Simulation summary

SeTe [P1] by HSE06 with spin–orbit coupling → undoped Seebeck coefficient (900 K) 90 μV/K
CuKSe [P6₃/mmc] by HSE06 → formation energy -0.84 eV/atom
P₂S₇Zr [Fddd] by r2SCAN+rVV10 → nearest neighbours (P–S) 2.01 Å, nearest neighbours (Zr–S) 2.64 Å
Ru2B3 [P63/mmc] by r2SCAN → density of states within about 0.2 eV of the Fermi level 0.177 states/eV per atom
CuIn₂PSe₂ [I4̄m2], Cd_Cu center, 1 of 5 replaced by HSE06 → theoretical widest gap near the Fermi level 0.697 eV, theoretical gap between filled and empty levels 0.000 eV
Hf₈MnTe₆ [Pmmn] by r2SCAN+rVV10 → states at Fermi level with spin-orbit coupling 0.46 per eV per atom
O₂Rb₂ [Immm] by r2SCAN → highest phonon frequency 828 cm-1, mean phonon frequency 203 cm-1, Debye temperature of the mean phonon frequency 389 K, widest phonon gap 524 cm-1, zero point energy 37.7 meV/atom, isochoric specific heat at 298 K 0.441 J/(g K)
CdZn2Sn3N6 [I-4] by the study of doping limits (r2SCAN+rVV10, against HSE06's band edges) → p-type doping limit above the valence-band top 1.49 eV, n-type doping limit below the conduction-band bottom -1.63 eV
Bi₄GeSe₇ [P3̄m1] by GW (G₀W₀@r2SCAN) → theoretical least direct gap 0.89 eV, quasiparticle weight at valence top 0.76, quasiparticle weight at conduction bottom 0.78, theoretical band gap with spin-orbit coupling 0.33 eV, theoretical least direct gap with spin-orbit coupling 0.33 eV
CN₂O₂Pr₂ [P3̄m1] by HSE06 (remark: 4f levels left out) → theoretical least direct gap 4.92 eV
Ca₂HgO₃ [R3̄m] by r2SCAN → theoretical smallest direct gap 2.989 eV
2H-CuAlO2 [P63/mmc] by PBEsol → mean electron effective mass 0.67 m_e
HI₂Tb [R3m] by r2SCAN+rVV10 → mean Bader basin volume (Tb) 16.2 Å³, mean Bader basin volume (H) 8.2 Å³, mean Bader basin volume (I) 41.0 Å³
C₉H₇Mo₂N₇O₆ [P1̄] by r2SCAN+rVV10 → electron density of states mass 7.1 m_e, effective density of conduction states at 300 K 4.8e+20 per cm³, distance to the next conduction band 0.08 eV, hole density of states mass 17 m_e, effective density of valence states at 300 K 1.8e+21 per cm³, distance to the next valence band 0.28 eV
ScRhCuSi2 [I-4m2] by r2SCAN → shear modulus 58.2 GPa, Young's modulus 155 GPa, Poisson ratio 0.33, density 5.94 g/cm³, hydrostatic bulk modulus 148 GPa, universal anisotropy index 0.21
Cl₃Pa [Cmcm] by r2SCAN+rVV10 → energy above hull 34 meV/atom, cohesive energy 4.86 eV/atom, density 4.82 g/cm³, formation energy with spin-orbit coupling -2.124 eV/atom
Cu₃NiO₆ [Cmmm] by r2SCAN+U → resistivity times mean free path along worst axis 64.9 ×10⁻¹⁶ Ω m², spin polarisation of current 13 %
AlInAs₂(100) [zincblende (110)] with a cubic La₂O₃(110) overlayer, lattice match 2 by r2SCAN+rVV10 → work of separation 1.88 J/m², shortest distance across 1.75 Å, interface dipole -2.99 eV
MgZrAgSn [Pmmm] by r2SCAN → states at the Fermi level 0.37 per eV per atom
SrCuAs [P63/mmc] by r2SCAN → electron density of states mass 2.2 m_e, effective density of conduction states at 300 K 8e+19 per cm³, distance to the next conduction band 0.26 eV, hole mass 0.22 m_e, hole density of states mass 0.43 m_e, effective density of valence states at 300 K 7e+18 per cm³
CeCd3 [Fm-3m] by r2SCAN → wavelength (dip in reflectance) 460 nm, reflectance (dip in reflectance) 47 %
high-BaO₅Si₂(101̄), terminated by O (out of SiO), with Ba, half a plane of O, Si (out of SiO) and O beneath, from the bulk band edges by r2SCAN → surface electron affinity 0.33 eV
β-Si₂Sr [I4₁/amd] by PBEsol → volume 22.0 Å³/atom; vs experiment: volume 22.63 Å³/atom (diffraction)
Y₂O₃(110)/MgO(100) by r2SCAN+rVV10 with HSE06 band edges → valence offset (film less substrate) -0.06 eV, conduction offset (film less substrate) -1.07 eV